Calculated properties

[PW91] tungsten molybdenum silicide (WMoSi) [#160]: atomic volume = 15.2 Å3/atom
[r²SCAN+rVV10] cesium barium germanide (Cs₂BaGe₄) [#140]: atomic volume = 37.3 Å3/atom
[DFT (r2SCAN)] Hf3CoB3 [Cmcm]: atomic volume = 12.3 Å3/atom
[DFT (r2SCAN)] YGaTeO6 [P312]: atomic volume = 12.2 Å3/atom
[PET-OMAD-S (machine-learned potential)] tin sulfide (SnS) [#62]: atomic volume = 23.2 Å3/atom; vs experiment: volume = 24.19 Å³/atom (diffraction)
[DFT (r2SCAN)] Ti-Ga-Al compound Ti₆Ga₂Al [#194]: atomic volume = 16.3 Å3/atom
[r²SCAN+rVV10] Mg₂PI [#166]: atomic volume = 23.4 Å3/atom
[HSE06+D3] Ga₂Te₁₁(NH₂)₂ [#1]: atomic volume = 23.7 Å3/atom
[r²SCAN+rVV10] AgGaGeS₄ [#82]: atomic volume = 22.2 Å3/atom
[rev-vdW-DF2] strontium gallium selenide (SrGa₂Se₄) [#82]: atomic volume = 27.4 Å3/atom
[r²SCAN+U+rVV10] ZnCo2MnO4 [Pmn21]: atomic volume = 12.1 Å3/atom
[DFT (r2SCAN)] TlSbSe₂ [#11]: atomic volume = 29.2 Å3/atom; vs experiment: TlSbSe2 (Cmmm): volume = 28.21 Å³/atom (diffraction)